Computed values

crystal; symmetry; system; experiment; theory; volume [Å^3/atom]
cubic boron arsenide; -; uniaxially strained by +2.4% along [111]; unstrained BAs (F-43m): volume = 13.63 Å³/atom (diffraction); PBE+D3; 14
FeMnCuTl2S4; P4222, tetragonal; -; -; r²SCAN+rVV10; 21
potassium pentazolate; Cmcm, orthorhombic; -; -; DFT-r2SCAN; 17
SnAuAg; R3m, rhombohedral; -; -; DFT-PBE; 21
BeRe2Si; P4mm, tetragonal; -; -; DFT-r2SCAN; 12
barium metal-I; -; -; volume = 63.44 Å³/atom (300 K, diffraction); PET-OMAD-S (machine-learned potential); 58
rock-salt strontium selenide; -; -; volume = 30.23 Å³/atom (diffraction); revPBE; 32
CuAg2Br3; P-3m1, trigonal; -; -; PET-MAD-S 1.6 (machine-learned potential); 22
magnesium tungsten oxide; C2/m, monoclinic; -; MgWO4 (P2/c): volume = 11.00 Å³/atom (diffraction); DFT-r2SCAN; 13
gallium(III) phosphide; -; -0.75% biaxial strain parallel to (001); unstrained GaP (F-43m): volume = 20.24 Å³/atom (diffraction); DFT-PBEsol; 20
Mn5Si3-type Zr5Si3; P63/mcm; -; volume = 18.71 Å³/atom (diffraction); DFT-r2SCAN; 19
KSeO3; P321, trigonal; -; -; DFT-r2SCAN; 20
CuV3Ta2; P63/mmc, hexagonal; -; -; DFT-r2SCAN; 15
Nd2SbTe3; P4mm, tetragonal; -; -; r²SCAN+rVV10; 30
minrecordite ZnCaC2O6; -; -; -; DFT-PBE; 11
AgAuTe2; P4/mmm; -; -; r²SCAN+rVV10; 24
YAgSe2; R3m; -; -; DFT-r2SCAN; 27
potassium tetrabromopalladate; P4/mmm, tetragonal; uniaxially strained by +3% along [001]; unstrained K2PdBr4 (P4/mmm): volume = 33.79 Å³/atom (diffraction); WC; 34
chalcopyrite copper aluminum sulfide; -; -; volume = 18.57 Å³/atom (diffraction); DFT-HSE06; 19
CuPd2Mg; I4/mmm, tetragonal; -; -; DFT-r2SCAN; 14
CuGe2P3; Imm2, orthorhombic; -; -; DFT-r2SCAN; 19
Al4Ni15Sb; P4/mmm, tetragonal; -; -; DFT-r2SCAN; 11
NOClF2; Pm, monoclinic; -; -; DFT-r2SCAN; 16
cadmium(II) chloride; R-3m, rhombohedral; pressure: 6 GPa; CdCl2 (R-3m) at ambient pressure: volume = 24.94 Å³/atom (diffraction); PET-MAD-S 1.6+D3(BJ) (machine-learned potential); 21
SnMoNb2H2; P42/mmc, tetragonal; -; -; DFT-r2SCAN; 13
Pb6Ba3As4S15; R3m, rhombohedral; -; -; r²SCAN+rVV10; 27
nickeline (nickel arsenide); P63/mmc, hexagonal; -; volume = 14.07 Å³/atom (diffraction); DFT-r2SCAN; 14
AlBaSi; P-6m2, hexagonal; -; -; r²SCAN+rVV10; 28
cubic magnesium silicide; -; uniaxially strained by +3% along [001]; unstrained Mg2Si (Fm-3m): volume = 21.22 Å³/atom (diffraction); LAK; 21
bismuth selenoiodide; Pnma, orthorhombic; -; volume = 32.34 Å³/atom (293 K, diffraction); r²SCAN+rVV10; 33
V2La3N6; I4/mmm, tetragonal; spin-restricted; V2La3N6 (I4/mmm): volume = 14.01 Å³/atom (diffraction); DFT-r2SCAN; 14
VCs3Cl2F4; P4/mmm, tetragonal; -; -; r²SCAN+U; 24